Computed values

At the DFT (r2SCAN) level, cubic BiNiLa in F-43m shows a shear modulus of elasticity of 40 GPa and a modulus of elasticity of 103 GPa.
According to rev-vdW-DF2, cubic YB6 (yttrium hexaboride) in Pm-3m has a bulk modulus B of 172 GPa. As measured, YB6 (Pm-3m) has a bulk modulus of 165.9 GPa (cubic CaB6-type, 300 K, synchrotron X-ray diffraction in diamond anvil cell).